Calculations on B2 LuMg (Pm-3m) with PET-OMAD-S (machine-learned potential) yield an average linear CTE at room temperature of 14.59 ppm/°C, an average Grüneisen parameter at room temperature of 1.286, a heat capacity Cp at room temperature of 48.42 J/(mol K) and an entropy (298.15 K) of 80.60 J/(mol K).
Calculations on rock-salt RbF (Fm-3m) with PBEsol yield an average linear CTE at room temperature of 33.82 ppm/°C, an average Grüneisen parameter at room temperature of 1.656, a heat capacity Cp at room temperature of 50.52 J/(mol K) and an entropy (298.15 K) of 80.46 J/(mol K). When it is measured, the linear thermal expansion coefficient is 27.5 10⁻⁶/K (295 K), the Grüneisen parameter is 1.4 (298 K, thermodynamic Grüneisen parameter), the heat capacity is 50.5 J/(mol K) (298 K) and the standard entropy is 75.3 J/(mol K) (rock-salt, 298 K).
With PET-OMAD-S (machine-learned potential), we obtain for Na4IBr3 (Pm-3m) an average linear CTE at room temperature of 41.48 ppm/°C, an average Grüneisen parameter at room temperature of 1.673, a heat capacity Cp at room temperature of 207.12 J/(mol K) and an entropy (298.15 K) of 365.60 J/(mol K).
With PBEsol, we obtain for cubic ZnTe (at 0.5 GPa) an average linear CTE at room temperature of 7.370 ppm/°C, an average Grüneisen parameter at room temperature of 0.812, a heat capacity Cp at room temperature of 48.28 J/(mol K) and an entropy (298.15 K) of 81.58 J/(mol K). In the lab, ZnTe (F-43m) at ambient pressure shows a heat capacity of 49.7 J/(mol K) (298 K, experimental value from handbooks). In the lab, ZnTe (sphalerite, F-43m) at ambient pressure shows a linear thermal expansion coefficient of 8.19 10⁻⁶/K (300 K). In the lab, ZnTe (zincblende, F-43m) at ambient pressure shows a Grüneisen parameter of 0.07 (low-temperature limit, from thermal expansion) and a standard entropy of 77.8 J/(mol K) (298 K).